Calculated properties

formula  symmetry  functional  phonon entropy at 50 K [J/(mol K)]  phonon entropy at 100 K [J/(mol K)]  phonon entropy at 200 K [J/(mol K)]  phonon entropy at 298 K [J/(mol K)]  phonon entropy at 600 K [J/(mol K)]  phonon entropy at 1000 K [J/(mol K)]  measured
TiCrBiO6  P42nm  r²SCAN+U  8.1  32.4  97.2  157.5  291.6  400.5  -
YbCsS2  R-3m  r²SCAN+rVV10  23.6  60.0  115.6  152.4  220.4  270.8  -
ZrHfON2  I4mm  DFT-r2SCAN  7.5  26.5  66.5  100.0  173.5  234.0  -
Ti4SiN3  P63/mmc  DFT-r2SCAN  3.2  23.2  80.8  135.2  254.4  352.0  -
BiBaLi  P63/mmc  r²SCAN+rVV10  27.0  58.5  100.5  128.1  178.8  216.6  -
K2HI  Pnma  r²SCAN+rVV10  31.6  71.2  120.8  153.6  217.2  266.8  -
CaWO4  P2/c  DFT-r2SCAN  10.2  33.0  81.0  121.2  208.8  281.4  CaWO4 (I41/a): standard entropy 126.4 J/(mol K) (298.15 K, evaluated compilation)
B2 W0.5Mo0.5 (WMo)  Pm-3m  DFT-r2SCAN  3.4  16.6  42.2  60.2  93.8  119.0  -
WPO5  P212121  r²SCAN+U  8.4  28.7  75.6  116.2  211.4  292.6  -
AgGa2AsSe2  I-4m2  r²SCAN+rVV10  39.0  92.4  174.0  228.6  330.6  406.2  -
Au2Mn  I4/mmm  DFT-r2SCAN  23.1  56.4  101.4  130.2  181.5  219.6  -
LuPrO3 perovskite  -  DFT-r2SCAN  11.5  37.0  85.0  123.5  202.0  263.5  -
MgFeCr4O8  Cm  r²SCAN+U  7  34  119  206  409  578  -
PtZnF6  P-31c  DFT-r2SCAN  15.2  52.8  127.2  187.2  312.0  410.4  -
BaOCNI  Pnma  DFT-r2SCAN  28.5  69.0  125.0  162.5  235.0  292.5  -
Al4SbAs3  P-43m  r²SCAN+rVV10  22.4  69.6  158.4  224.8  356.0  455.2  -
Ni2Ge3O8  C2/m  r²SCAN+U  8  38  120  202  389  545  -
Bi2MgSrNa2  Pmc21  r²SCAN+rVV10  46.2  112.8  203.4  259.8  363.0  439.2  -
Ag2CdSiTe4  I-42m  r²SCAN+rVV10  82.4  170.4  286.4  361.6  497.6  599.2  -
YOF  P21/c  DFT-r2SCAN  3.3  15.0  42.0  64.8  111.9  148.8  -
Ga4Co5Mn  P4/mmm  DFT-r2SCAN  13  70  191  279  445  571  -
TlSn2Cl5  I4/mcm  r²SCAN+rVV10  80.8  172.0  292.8  368.8  506.4  607.2  -
BeAs2  C2/c  DFT-r2SCAN  5.7  20.7  49.8  72.3  119.4  156.3  -
ZnNaKO2  C2/c  DFT-r2SCAN  13.5  42.0  95.5  136.0  216.5  279.0  -
BaSb2F12  P-1  r²SCAN+rVV10  45  128  273  386  618  802  -
AuMnO3  P21/m  r²SCAN+U  7.5  26.0  64.5  98.0  171.5  232.0  -
ordered Ga0.25Al0.75N  Pm  DFT-r2SCAN  0.4  3.2  12.4  22.8  49.4  72.8  -
CrScLa2S6  P21/c  DFT-r2SCAN  27  90  210  297  463  589  -
CaTi4P6O24  R-3  DFT-r2SCAN  35  130  350  550  1012  1418  -
Ag2BaGeSe2S2  C2  r²SCAN+rVV10  63.2  141.6  252.8  326.4  461.6  562.4  -
InMn2AgSe4  I-42m  r²SCAN+rVV10  62.4  139.2  252.0  326.4  462.4  564.0  -
Ru2SrP2  I4/mmm  DFT-r2SCAN  13.0  43.0  98.0  140.0  221.5  284.0  -